## Bi4GeTe7 (P-3m1), Te vacancy, 2d site at (1/3, 2/3, 0.65)
r2SCAN+rVV10 with HSE06 band edges results
remark: further charges may be stable
(2−/0) transition level above the valence band: 0.69 eV
(2−/0) transition level below the conduction band: 0.27 eV

## half-Heusler RuVSb
r²SCAN results
remark: without LO-TO splitting
highest optical phonon frequency at Γ: 239 1/cm

## BaCu(PO4)Cl (P212121)
r2SCAN+U results
total magnetic moment per atom: 0.00 μB/atom

## NiPtTe4 (P2/m)
HSE06+D3(BJ) results
mean atomic volume: 22.1 Å3/atom

## monoclinic ZrO2, Ta at the Zr position complexed with Ga at the Zr position
HSE06 results
remark: the host may rearrange around Ga_Zr–Ta_Zr(+2); shallow levels aren't counted
highest charge state in which the defect is stable: 2 e

## Li2CaPH (Cmcm)
LDA results
remark: doubtful: it includes the strain energy of another functional's geometry
enthalpy of formation: -0.86 eV atom⁻¹

## AlCu2BSe4 (I-4)
r²SCAN results
remark: signs depend on the cell's orientation
second-order non-linear optical coefficient d31: -11.6 pm/V
second-order non-linear optical coefficient d14: -2.65 pm/V

## ThSrI6 (C2/c)
r2SCAN+rVV10 results
first-neighbor distance r(Th–I): 3.07 angstrom
first-neighbor distance r(Sr–I): 3.25 angstrom

## Cu2ScMg (Fm-3m), (111) in-plane biaxial strain of +2%, no out-of-plane cell relaxation
SevenNet-l3i5 (machine-learned potential) results
wavenumber of the lowest-lying optical phonon at the Brillouin zone centre (negative if imaginary): 98.05 1/cm

## V4O3F9 (P1)
HSE06 results
largest sphere-integrated V moment magnitude: 1.44 Bohr magnetons
largest sphere-integrated O moment magnitude: 0.16 Bohr magnetons

## La2O3, O migration by the vacancy mechanism, hexagonal, charge +2
RPA+ on HSE06's orbitals results
remark: not checked against measurements
2NN hop barrier (d = 3.14 Å): 0.57 eV

## In0.625Al0.125Ga0.25As0.6875Sb0.3125–InAlAs (In fraction 0.4375) heterointerface on InP(001)
HSE06 + SOC results
conduction band discontinuity ΔEc (positive if higher in In0.4375Al0.5625As): 0.381 eV
valence band discontinuity ΔEv (positive if higher in In0.625Al0.125Ga0.25As0.6875Sb0.3125): 0.684 eV
theoretical energy gap of In0.625Al0.125Ga0.25As0.6875Sb0.3125: 0.463 eV
theoretical energy gap of In0.4375Al0.5625As: 1.53 eV

## Ni2YbGe2 (I4/mmm), under uniaxial strain of +1.5% in the [001] direction
SevenNet-0 (machine-learned potential) results
mean atomic volume: 16.3 Å3/atom

## Bi4Si3O12 (I-43d), Cd at the Bi position, substituted fraction x = 1/8
PBEsol results
remark: doubtful: the moment doesn't fit the electron count, so bands are partly filled on this k-mesh
total spin magnetic moment of the cell: 0.835 Bohr magnetons
highest spin moment of any atom: 0.045 Bohr magnetons

## C15H19IN2O2S (P-1)
r2SCAN+rVV10 results
ΔE_hull: 172 meV atom⁻¹
cohesive energy: 4.67 eV atom⁻¹
density: 1.72 g/cm³
heat of formation with spin-orbit effects included: -0.172 eV atom⁻¹

## Cs3YF7 (Cm)
r²SCAN results
n-type DOS effective mass: 3.3 m₀
effective density of states in the conduction band at room temperature: 1.5e+20 per cm³
hole effective mass mh*: 7.0 m₀
hole DOS effective mass: 8.8 m₀
Nv at room temperature: 6.6e+20 per cm³
ΔE to next VB (same spin): 0.11 eV

## GaIn4Te5 (Immm), (010) slab, 12.3 Å thin film
HSE06 results
remark: doubtful
near-Fermi-level density of states (DOS, window half-width ≈ 0.2 eV): 0.270 states/eV per atom

## BaLiBO3 (P2_1/c)
r²SCAN results
phonon cutoff frequency: 1355 1/cm
maximum longitudinal phonon frequency at the Gamma point: 1355 1/cm
average phonon frequency: 456 1/cm
Debye temperature θD from the average phonon frequency: 874 K
largest phonon DOS gap: 285 1/cm
E_ZPE: 84.7 meV atom⁻¹

## B-Ta2O5 (C2/c), at 9 GPa
r²SCAN results
largest Ta–ligand distance in the first coordination shell: 2.130 angstrom
relative volume change: -6.049 %

## β-NaFeO2-type CdGeN2
r²SCAN results
Eg (r2SCAN, 300 K): 1.14 eV

## Mn2Al4Si5O18 (Cccm)
r2SCAN+U and HSE06 results
electronic contribution to the dielectric constant: 2.36
ionic dielectric constant: 2.69
refraction index: 1.54
birefringence magnitude: 0.025
electronic zero-frequency reflectivity R(0): 0.045
clamped-ion polarisability: 29.9 Å³ per formula unit
measured: refractive index = 1.537 (cordierite, single crystal, at 589 nm, least principal value)

## BaGe2P2 (P4_2mc), N at the P position, under the most favorable growth conditions for the defect
r2SCAN with HSE06 band edges results
formation energy (EF = Eg/2): 1.52 eV

## amorphous Se0.58Sb0.24As0.18
r²SCAN results
remark: a learned potential made the glass
dielectric constant κ (static): 18.389

## CeLaH2Se2 (P-6m2)
r2SCAN shifted to the HSE06 gap results
theoretical excess of the optical onset over the energy gap: 0.18 eV
E_onset (direct absorption, α = 10/μm): 4.87 eV
absorption coefficient at 589 nm from direct transitions: 0.00 per μm
maximum theoretical PV efficiency for a 0.5-micrometer-thick absorber (direct absorption only): 5.9 %

## Cr9W4 (R-3m), under biaxial strain of -2.4% in the (0001) plane
PBEsol results
theoretical bandgap: 0.00 eV

## Ni2Ca3Si4 (C2/m)
r²SCAN results
shear modulus G: 35.6 GPa
Young modulus: 92.2 GPa
lateral contraction ratio ν: 0.29
density: 3.41 g/cm³
bulk modulus under hydrostatic loading: 72.8 GPa
universal anisotropy index A^U: 1.2

## PdAsS (P213)
r2SCAN+rVV10 results
theoretical bandgap: 0.00 eV

## AgCaP (P-62m), La at the Ca position
r2SCAN with HSE06 band edges results
(0/+) donor level above the valence band: 0.15 eV
(0/+) donor level below the conduction band: 0.01 eV

## CoLa2Sr (R-3m)
r²SCAN results
ε2^inter(3 eV): 10
ε2^inter(5 eV): 2.7

## SnY4Te2S (Imma)
r2SCAN+rVV10 results
mean atomic volume: 27.3 Å3/atom

## Hg2CeI8 (C2/m)
r2SCAN+rVV10 results
theoretical bandgap: 0.44 eV

## In2Ge2O7 (Fd-3m)
PBEsol results
mean atomic volume: 10.6 Å3/atom
measured: In2Ge2O7 (C2/m): volume = 12.73 Å³/atom (300 K, diffraction)